Simulation summary

calcium hafnium oxide (Ca2Hf7O16) in #148, vacancy on the hafnium sublattice, 18f site at (0.0, 0.37, 0.89)
functional: HSE06
(0/+) level relative to the valence band maximum: 1.12 eV
(0/+) level's depth below the conduction band minimum: 4.86 eV
(−/0) level relative to the valence band maximum: 1.60 eV
(−/0) level's depth below the conduction band minimum: 4.37 eV
(4−/3−) level relative to the valence band maximum: 2.10 eV
(4−/3−) level's depth below the conduction band minimum: 3.88 eV

chromium boride (Cr3B4) in #71
functional: r²SCAN+rVV10
V/N: 7.8 Å³/atom
measured: volume = 8.20 Å³/atom (diffraction)

orthorhombic LaS2
functional: HSE06 + SOC
carrier concentration n = p in the undoped material at 900 K: 2.7e+16 cm⁻³

Tl5MnBr8 in C2
functional: r²SCAN+U+rVV10
mean energy of the filled bromine 4p states measured from the valence band edge: -1.84 eV